{"compound": "rhombohedral Bi", "system": "pressure: 1 GPa", "method": "PBE", "cell volume per atom [A^3/atom]": 35.5, "lab value": "Bi (R-3m) at ambient pressure: volume = 35.07 Å³/atom (78 K, diffraction)"}